DFT results

[r2SCAN+DMFT at 600 K with a fixed double counting, paramagnetic] Co4Ni (P213), double counting: fixed, bands: r2scan, kelvin: 600: paramagnet's gap by DMFT = 0.0 eV, paramagnet's largest lasting local moment along one axis by DMFT = 0.79 μB, largest instantaneous local moment along one axis by DMFT = 1.60 μB
[r2SCAN+SOC] CrMoRu6 (P-6m2), +3% uniaxial strain along [11-20]: density of states within about 0.2 eV of the Fermi level = 1.058 states/eV per atom
[PBEsol] Sr2Ca2Sb2O (No. 139), temperature: 300: lattice thermal conductivity in its best direction at 300 K by the Boltzmann equation in PBEsol = 4.49 W/(m K), mean lattice thermal conductivity with one isotope of each element at 300 K by the Boltzmann equation in PBEsol = 3.54 W/(m K), share of the heat-carrying phonons' scattering that is by four-phonon collisions at 300 K by the Boltzmann equation in PBEsol = 18.6 %, free path beyond which half of the heat is carried at 300 K by the Boltzmann equation in PBEsol = 22.1 nm, lattice thermal conductivity along a at 300 K by the Boltzmann equation in PBEsol = 4.49 W/(m K), lattice thermal conductivity along b at 300 K by the Boltzmann equation in PBEsol = 4.49 W/(m K)
[r2SCAN+D4] Zn2NCl (P-3m1): bulk modulus = 45 GPa
[LDA] β-uranium trioxide (remark: it relaxed far from the starting structure): volume = 13.7 Å³/atom; vs measured: UO3 (Pm-3m): volume = 18.06 Å³/atom (diffraction)
[HSE06 + spin-orbit coupling] AuSbF6 (Fm-3m), holes: Seebeck coefficient at 900 K (doping 1e+18 per cm³) = 843 μV/K, Seebeck coefficient at 900 K (doping 1e+19 per cm³) = 646 μV/K, Seebeck coefficient at 900 K (doping 1e+20 per cm³) = 447 μV/K, Seebeck coefficient at 900 K (doping 1e+21 per cm³) = 247 μV/K
[r2SCAN+rVV10] NaTlNpTe3 (No. 11): field gradient Vzz (Na) = 0.131 ×10²¹ V/m², field gradient's asymmetry (Na) = 0.28, quadrupole coupling size (Na) = 0.330 MHz, highest NQR line (Na) = 0.167 MHz, field gradient Vzz (Tl) = -3.74 ×10²¹ V/m², field gradient's asymmetry (Tl) = 0.85
[r2SCAN] La2MgH8 (Immm): electron density of states mass = 0.86 m_e, effective density of conduction states at 300 K = 2e+19 per cm³, distance to the next conduction band = 1.18 eV, hole mass = 0.42 m_e, hole density of states mass = 0.43 m_e, effective density of valence states at 300 K = 7e+18 per cm³
[r2SCAN] NiCuAu6 (No. 139): interband ε2 (0.5 eV) = 28, interband ε2 (0.75 eV) = 20, interband ε2 (1 eV) = 36, interband ε2 (1.25 eV) = 33, interband ε2 (1.5 eV) = 22, interband ε2 (2 eV) = 12
[HSE06] V5Pt (No. 65): lowest optical phonon at the zone centre (negative if imaginary) = 140.2 cm⁻¹
[r2SCAN] Ca3Ni2Si7 (No. 65): wavelength (dip in reflectance) = 500 nm, reflectance (dip in reflectance) = 47 %
[r2SCAN] Zr2Co17 (R-3m): density = 8.59 g/cm³, cohesive energy = 4.90 eV/atom, states at Fermi level = 0.76 per eV per atom
[HSE06] Ni2Ga2Sn (No. 164): volume = 15.2 Å³/atom
[r2SCAN + spin-orbit coupling] VNi9Si2 (No. 123): orbital moments (spins along c, V) = -0.005 μB, orbital moments (spins along a, V) = -0.002 μB
[DD-RSH-CAM] CdSiAsP (No. 9), lithium dopant on a cadmium site: transition level above valence band (0/-1) = 0.02 eV, transition level below conduction band (0/-1) = 1.81 eV
[r2SCAN] Rb2Mo3O9(SeO3) (No. 173): nearest neighbours (Mo–O) = 1.71 Å, nearest neighbours (Se–O) = 1.71 Å, nearest neighbours (Rb–O) = 2.91 Å
[r2SCAN] Zr5Al2Sn (No. 140): electrons per atom (filled shells, Zr 4d) = 3.1, band centre from the Fermi level (filled shells, Zr 4d) = -1.35 eV, electrons per atom (filled shells, Al 3p) = 2.3, band centre from the Fermi level (filled shells, Al 3p) = -1.93 eV, electrons per atom (filled shells, Sn 5s) = 1.3, band centre from the Fermi level (filled shells, Sn 5s) = -7.87 eV
[r2SCAN+U shifted to the HSE06 gap] iron(III) niobate (FeNbO4) (No. 33): refractive index at 589 nm (along a) = 2.37, refractive index at 589 nm (along b) = 2.50, refractive index at 589 nm (along c) = 2.46
[HSE06] (H3O)2ZrF6(11-2) (No. 15), F-terminated, with F, H and F beneath, from the bulk band edges: surface electron affinity = 2.14 eV
[r2SCAN+U] Ag3MnO4 (C2/m): mean Bader basin volume (Ag) = 17.0 Å³, mean Bader basin volume (Mn) = 6.8 Å³, mean Bader basin volume (O) = 10.7 Å³
[r2SCAN] C14 Laves phase ThTc2: bulk modulus = 171 GPa
[r2SCAN+rVV10] AuIrF6 (No. 2): magnetisation = 0.21 T
[r2SCAN] FeCuAl2 (No. 123): field gradient Vzz (Al) = -1.36 ×10²¹ V/m², field gradient's asymmetry (Al) = 0.89, quadrupole coupling size (Al) = 4.82 MHz, highest NQR line (Al) = 1.30 MHz
[r2SCAN+D3(BJ)] C10H8Cl2AuI2N2 (No. 2): energy of formation = -0.07 eV/atom
[r2SCAN] MoSi2 contact on Si(111), with interfacial Cl: interface energy = 1.55 J/m²
[r2SCAN] Ru3Pt on amorphous HfO2 (remark: a learned potential made the glass; this method failed a lab check: effective work function on HfO₂): effective work function = 4.573 eV
[r2SCAN+rVV10] Rb4AgAuP2 (No. 12): distance to the next valence band = 0.43 eV
[HSE06 + spin-orbit coupling] InAs/Al0.5625Ga0.4375Sb on InAs(001): electron barrier from the first layer into the second = 1.319 eV, hole barrier from the first layer into the second = -0.395 eV, theoretical first layer's gap = 0.300 eV, theoretical second layer's gap = 1.224 eV
[r2SCAN] chalcopyrite BeCN2 (No. 122): bulk modulus = 331 GPa
[r2SCAN and r2SCAN+rVV10] ScSe2 (No. 2): static permittivity = 15.6
[r2SCAN] Ca2Fe2Si2C (No. 12): theoretical band gap = 0.00 eV
[r2SCAN] Cu2Au5(107) (No. 139): work function = 5.06 eV